First-principles data

Crystal; Space group; System; expt.; Method; V/N [Å³/atom]
KNbI6; F-43m; -; -; r2SCAN+rVV10; 44
BeSiSb2; I-42d, tetragonal; -; -; r2SCAN meta-GGA; 25
SrTiIrGa; F-43m, cubic; -; -; SevenNet-l3i5 (machine-learned potential); 18
Zr4Al11Si; Pmmm, orthorhombic; -; -; r2SCAN meta-GGA; 17
Ga5Al3Se5S3; P3m1; +1.5% uniaxial strain along [1-100]; -; HSE06+D3; 24
C3H8NO5P; P21/c, monoclinic; -; volume 9.14 Å³/atom (293 K, diffraction); r2SCAN+rVV10; 9
Ca2ReO4(AsO4); I-4, tetragonal; -; -; r2SCAN meta-GGA; 12
Li2CdGeSe2Te2; Ama2, orthorhombic; -; -; DFT (PBEsol); 28
half-Heusler LiAuSb; -; -; -; r2SCAN meta-GGA; 22
In6P5N; C222, orthorhombic; -; -; GFN1-xTB (tight binding); 25
CaNi4Ge6; I-42m; -; -; r2SCAN meta-GGA; 16
Mn7SnN2; P4/mmm, tetragonal; -; -; r2SCAN meta-GGA; 13